Calculated properties

formula; symmetry; method; ΔE_f [eV per atom]; expt.
AgTlSe; No. 62; HSE06+D3; -0.29; formation enthalpy -74.3 kJ/mol (298 K, EMF)
MoCdMg2O6; No. 146; r2SCAN meta-GGA; -2.30; -